DFT results

Within HLE16, C2H6N10O2 (P-1) (at 4.5 GPa) is found to have an electron effective mass of 3.19 m0.
Within r²SCAN+rVV10, Cs2NpTe3 (Cmcm) is found to have a m_h* along c of 0.098 m0, a hole effective mass along the b axis of 25 m0 and an a-axis hole mass m_h,a of 31 m0.
Within PET-MAD-S 1.6 (machine-learned potential), SbScV (I4/mmm) is found to have an enthalpy of formation of -0.60 eV/atom.
Within r²SCAN+rVV10, Ba4BrPt2 (R-3m) is found to have an average volume per atom of 39.0 Å³/atom.
Within r²SCAN+rVV10, Al2La5Te2 (Cmce) is found to have a net μ_spin (SOC) of 2.53 μB per formula unit.
The Fe_Sr defect in ordered Ba0.5Sr0.5O (R-3m) was studied in HSE, where its (2+/+) defect level above the top of the valence band equals 0.70 eV, its (2+/+) defect level below the bottom of the conduction band equals 3.30 eV, its (+/0) defect level above the top of the valence band equals 2.31 eV and its (+/0) defect level below the bottom of the conduction band equals 1.69 eV.
Within r²SCAN+U, the CrO7RbV2 (100) surface (P2/c) (half a plane of Rb termination above O) is found to have a mean of the two principal surface stresses (tension positive) of 0.2 N/m.
Within r²SCAN+rVV10 shifted to the HSE06 gap, C30H24N4 (P-1) is found to have a n_∞ of 1.94, a high-frequency relative permittivity of 3.78, a refractive index at a wavelength of 589 nm of 2.04, an optical anisotropy Δn in the long-wavelength limit of 0.226, a Δn(589 nm) of 0.262 and a photon energy at which the direct absorption coefficient reaches 1 μm⁻¹ of 1.11 eV.
KInVCl6 (P-31c) was studied in r²SCAN+U+rVV10, where its principal component of the electric field gradient at the chlorine site equals -9.52 ×10²¹ V/m², its quadrupole asymmetry parameter for chlorine equals 0.94, its magnitude of e²qQ/h at the Cl site equals 18.8 MHz and its highest pure quadrupole resonance frequency of chlorine equals 10.7 MHz.
Co5Ga4Mg (P4/mmm) was studied in r²SCAN, where its mean net atomic charge of Mg from Bader analysis equals 1.57 e, its mean net atomic charge of Co from Bader analysis equals -0.53 e and its mean net atomic charge of Ga from Bader analysis equals 0.27 e.
Nb2Fe (P-3m1) was studied in r²SCAN (remark: doubtful: a missing or small moment may come from starting with too little spin, or none), where its lowest zone-centre optic mode frequency (negative when imaginary) equals 176.8 cm⁻¹.
Within SG4, Al6CaPd (P4/mmm) ((001)-plane biaxial strain: -2.4%, cell clamped out of plane) is found to have a calculated band gap of 0.00 eV.
Within r²SCAN, NNb (Cm) is found to have an electron-phonon mass enhancement parameter λ of 0.554 and an electron MFP at room temperature of 3.559 nm. As measured, NNb (phase not stated) has an electron–phonon coupling constant of 0.95 (femtosecond pump-probe reflectivity).
Within r²SCAN, AuCu4La2Sn3 (P-4m2) is found to have an unscreened free-carrier plasma energy ħω_p of 4.18 eV, a lowest of the three principal unscreened plasma energies of 3.23 eV, a lowest plasmon frequency of 12.77 eV, a plasmonic FOM (−Re ε/Im ε) at 633 nm of 0.10, a solar absorptivity of the opaque material of 42 % and a visible light transmittance of a 10 nm film of 30 %.
O6Ra2SbTl (Fm-3m) was studied in r²SCAN, where its volume-specific absorption cross-section σ_abs/V of a small sphere in H₂O (400–700 nm) equals 4.8 μm²/μm³ and its volume-specific absorption cross-section σ_abs/V of a small sphere in H₂O (700–1350 nm) equals 3.1 μm²/μm³.
Within r²SCAN, the GaMg2 (10-10) surface (P-62m) (6.7 Å slab) is found to have an average distance from each atom to its closest neighbor of 2.785 Å, a film thickness measured between the outermost atomic centers of 5.042 Å and a minimum interatomic distance of 2.731 Å.
AlCa3Mg2 (P4/mmm) was studied in r²SCAN, where its partial DOS of Ca 3d states at E_F per eV and Ca atom equals 0.61 and its partial DOS of Al 3p states at E_F per eV and Al atom equals 0.55.
Within r²SCAN, Nb2Pt3Ru3 (Pmmm) is found to have a density of electronic states at ε_F of 0.44 per eV per atom.
C13H7ClN2O2 (P-1) was studied in r²SCAN+rVV10 shifted to the HSE06 gap, where its n_∞ equals 1.87, its high-frequency relative permittivity equals 3.50, its refractive index at a wavelength of 589 nm equals 1.94, its optical anisotropy Δn in the long-wavelength limit equals 0.513, its Δn(589 nm) equals 0.597 and its V-number equals 16.
N3S2Sc6Tl2 (P-3m1) was studied in r²SCAN, where its calculated band gap equals 0.00 eV.
Within SCAN, ordered In0.5Ga0.5SbSeTe2 (Pm) (remark: doubtful: it includes the strain energy of another functional's geometry) is found to have an enthalpy of formation of -0.22 eV/atom.
Within r²SCAN shifted to the HSE06 gap with spin–orbit coupling, AsLiNPa (P4/nmm) is found to have a calculated absorption onset energy minus bandgap of 0.13 eV, a photon energy at which the direct absorption coefficient reaches 10 μm⁻¹ of 1.43 eV, an absorption coefficient at 589 nm from direct transitions of 38 per μm and an ideal PCE at 0.5 μm absorber thickness (direct transitions only) of 7.2 %.
CrMnO6Y (P-31c) was studied in r²SCAN+U, where its average atomic basin volume of yttrium from Bader analysis equals 12.7 Å³, its average atomic basin volume of manganese from Bader analysis equals 6.4 Å³, its average atomic basin volume of chromium from Bader analysis equals 6.2 Å³ and its average atomic basin volume of oxygen from Bader analysis equals 12.6 Å³.
Within r²SCAN+U, MgMnO6Si2 (C2/c) is found to have a B_0 of 105 GPa.
Within MS1, B7N4P3 (Imm2) is found to have a calculated largest gap near E_F of 1.262 eV and a calculated electronic gap between occupied and empty levels of 1.262 eV.
Within r²SCAN, C4ScV4 (I4/m) is found to have an average volume per atom of 10.8 Å³/atom.
Ca2IrZn6 (P-3m1) was studied in r²SCAN, where its CIELAB lightness L* equals 84, its redness (a*) equals 0.00, its yellowness (b*) equals 4 and its C* equals 4.
BiIn2Mg2 (P-1) was studied in r²SCAN+rVV10, where its volume-specific absorption cross-section σ_abs/V of a small sphere in H₂O (400–700 nm) equals 7.1 μm²/μm³ and its volume-specific absorption cross-section σ_abs/V of a small sphere in H₂O (700–1350 nm) equals 2.3 μm²/μm³.
Within r²SCAN+rVV10, Mn2S6V (C2/m) is found to have a principal component of the electric field gradient at the manganese site of -1.67 ×10²¹ V/m², a quadrupole asymmetry parameter for manganese of 0.84, a magnitude of e²qQ/h at the Mn site of 13.3 MHz, a highest pure quadrupole resonance frequency of manganese of 3.61 MHz, a principal component of the electric field gradient at the vanadium site of -3.00 ×10²¹ V/m² and a quadrupole asymmetry parameter for vanadium of 0.81.
Au2F (C2) was studied in r²SCAN, where its unscreened free-carrier plasma energy ħω_p equals 5.20 eV, its lowest of the three principal unscreened plasma energies equals 2.55 eV, its onset of interband transitions equals 0.47 eV, its solar absorptivity of the opaque material equals 50 % and its width of the photon-energy range with hyperbolic dispersion equals 0.97 eV.
P4Pa3 (I-43d) was studied in r²SCAN, where its average volume per atom equals 20.4 Å³/atom. When it is measured, the volume is 20.00 Å³/atom (diffraction).
Within PET-OMat-S (machine-learned potential), ordered LiNi2As0.5P1.5 (Amm2) is found to have an average volume per atom of 13.6 Å³/atom.